Computed values

When aluminum nitride is calculated with r2SCAN meta-GGA, the shear modulus (Hill average) is 133.9 GPa, the Young's modulus (Hill average) is 331.5 GPa, the elastic constant C11 is 412.3 GPa, the elastic constant C12 is 139.8 GPa, the elastic constant C13 is 103.2 GPa and the elastic constant C33 is 381.7 GPa. As measured, it has a shear modulus of 127 GPa (ceramic), a Young's modulus of 345 GPa (298 K), a C11 of 410.5 GPa (single crystal, ultrasonic pulse-echo), a C12 of 148.5 GPa (single crystal, 300 K), a C13 of 100 GPa and a C33 of 395 GPa (wurtzite).

When La2AuZnSi2 (lanthanum gold zinc silicide) (#187) is calculated with DFT (PBEsol), the computed band gap is 0.0 eV.